Laboratory data

By experiment, one obtains for Tl2SiF6 (Fm-3m, Z = 4) a unit cell volume of 632 Å³.
Measurements on Ag3B5O9 (P212121, Z = 4, 293 K, diffraction) yield a unit cell volume of 702 Å³.
By experiment, one obtains for MoAlP2O9 (P4/ncc, 52 atoms per cell) a unit cell volume of 674 Å³.
By experiment, one obtains for Na4NpO5 (I4/m, Z = 2, 300 K, powder X-ray diffraction) a unit cell volume of 262 Å³.
Measurements on CoS (P63/mmc, 4 atoms per cell, diffraction) yield a unit cell volume of 51 Å³.
By experiment, one obtains for LaOFeAs (P4/nmm, 8 atoms per cell, 300 K) a unit cell volume of 142 Å³.
Measurements on Ba5Pb3 (tI32, I4/mcm, Z = 4) yield a unit cell volume of 1370 Å³.
Measurements on ErCr6Ge6 (P6/mmm, 13 atoms per cell, polycrystal, 295 K, powder X-ray diffraction) yield a unit cell volume of 190 Å³.
Measurements on K2NbO2F3 (Pna21, 32 atoms per cell, 293 K, diffraction) yield a unit cell volume of 515 Å³.
Measurements on MnF2 (tetragonal, P42/mnm, 6 atoms per cell) yield a unit cell volume of 78 Å³.
By experiment, one obtains for C10H5Ag2N3O4 (Cc, 96 atoms per cell, 298 K, diffraction) a unit cell volume of 1090 Å³.
By experiment, one obtains for Tl2Ba2Ca3Cu4O12 (Tl-2234, I4/mmm, 46 atoms per cell) a unit cell volume of 622 Å³.
Measurements on Pd2MnSb (L21, Fm-3m, 16 atoms per cell, 298 K) yield a unit cell volume of 264 Å³.
By experiment, one obtains for EuF2 (fluorite, Fm-3m, Z = 4) a unit cell volume of 199 Å³.
By experiment, one obtains for LuN (rock salt, Fm-3m, 8 atoms per cell) a unit cell volume of 108 Å³.
By experiment, one obtains for GaN (P63mc, 4 atoms per cell, 300 K) a unit cell volume of 46 Å³.
By experiment, one obtains for Cu2ZnSnSe4 (I-4, Z = 2, powder X-ray diffraction) a unit cell volume of 368 Å³.
By experiment, one obtains for Sm3S4 (I-43d, Z = 4, diffraction) a unit cell volume of 624 Å³.
Measurements on TaS2 (hR6, R3m, hexagonal axes, 18 atoms per cell, hexagonal cell) yield a unit cell volume of 345 Å³.
By experiment, one obtains for CsCuCl3 (P6122, Z = 6, diffraction) a unit cell volume of 808 Å³.
By experiment, one obtains for Co21Nb2B6 (Cr23C6 type (tau), Fm-3m, 116 atoms per cell) a unit cell volume of 1160 Å³.
By experiment, one obtains for Ni (fcc, Fm-3m, 4 atoms per cell) a unit cell volume of 44 Å³.
By experiment, one obtains for C3H3O5N5 (Pca21, 64 atoms per cell, 173 K, diffraction) a unit cell volume of 671 Å³.
Measurements on Pt11Zr9 (I4/m, 40 atoms per cell) yield a unit cell volume of 730 Å³.